{"formula": "β-dimolybdenum nitride", "lab value": "formation enthalpy = -81.9 kJ/mol, or -0.283 eV per atom (at 298 K, by combustion calorimetry)", "xc": "the RPA on formation and cohesion (on r²SCAN's orbitals)", "RPA formation energy [eV per atom]": -0.27, "cohesive energy in the random-phase approximation [eV per atom]": 6.08}
{"formula": "InN3O6", "sg": "R-3", "xc": "the RPA on formation and cohesion (on r²SCAN's orbitals)", "remark": "from fcc In", "RPA formation energy [eV per atom]": -0.33}